Sr$_2$Pd$_2$In (C2/c)
functional: r2SCAN
D$_{calc}$: 6.50 g/cm3
energy above the convex hull of competing phases: -36 meV atom⁻¹
cohesive energy per atom: 3.55 eV/atom
N(E$_F$): 0.31 per eV per atom

InScPI (P4mm), at 4.5 GPa
functional: optB88-vdW
volume: 23.8 A^3/atom

GST-225 (P3m1)
functional: r2SCAN
calculated min. direct gap: 0.30 eV
measured: Ge2Sb2Te5 (alloy, P-3m1): optical gap 0.5 eV (optical absorption edge)

YScTa$_2$O$_8$ (P2)
functional: PBEsol
static dielectric constant ε$_0$: 23.4

calcium tin oxide (R$\bar{3}$)
functional: r²SCAN+U
total magnetic moment per atom: 0.00 Bohr magnetons per atom

NiAs-type magnesium selenide (P6$_3$/mmc)
functional: PET-OMAD-S (machine-learned potential)
energy relative to the rock-salt phase: 8.00 meV atom⁻¹

lead(II) selenide (Cmcm)
functional: r²SCAN with spin-orbit coupling
E$_g$ (r2SCAN+SOC): 0.71 eV
topological E$_g$ (r2SCAN): 0.00 eV

NaCa$_2$Sn$_2$Bi (P4/mmm)
functional: r2SCAN
volume: 28.4 A^3/atom

Cs$_3$PtH$_3$ (P4/mmm)
functional: r²SCAN+rVV10
highest zone-centre vibrational wavenumber excluding the longitudinal-optical (LO) shift: 1957 1/cm
ν (strongest IR line): 437 1/cm
ratio of strongest-line to total infrared intensity (I$_{max}$/I$_{tot}$): 38 %
IR intensity of the strongest mode: 2324 km/mol per formula unit
summed intensity of all IR-active modes per unit volume: 32.75 km/mol per Å³

GdNiSb (P63/mmc)
functional: r2SCAN
largest local moment: 7.12 μB
μ_0M_s: 1.29 T
absolute spin polarisation at the Fermi level: 40 %
magnetic energy difference ΔE = E$_{other}$ − E$_{FM}$ (lowest-energy other order): 13 meV per magnetic atom

Li$_2$BaGe (Pmmn)
functional: HSE06
calculated energy band gap: 0.00 eV

LaAu2Si2 (I4/mmm)
functional: r2SCAN
D$_{calc}$: 9.96 g/cm3
N(E$_F$): 0.26 per eV per atom

monoclinic Cs2 Hf2 Na1 S10 Sc3 (Cm)
functional: HSE06
calculated min. direct gap: 2.93 eV
calculated E$_g$^SOC: 2.55 eV

ordered Cd$_{0.5}$Zn$_{0.5}$S (P$\bar{4}$m2)
functional: RPBE
lowest optical phonon frequency at Γ (imaginary shown as negative): 69.55 1/cm

sodium tetrachloropalladate(II) (P4/mmm)
functional: HSE06
calculated energy band gap: 2.59 eV

Ba$_2$Cu$_3$TaO$_6$ (P6$_3$/mcm)
functional: r2SCAN
D$_{calc}$: 5.76 g/cm3
energy above the convex hull of competing phases: 74 meV atom⁻¹
cohesive energy per atom: 5.55 eV/atom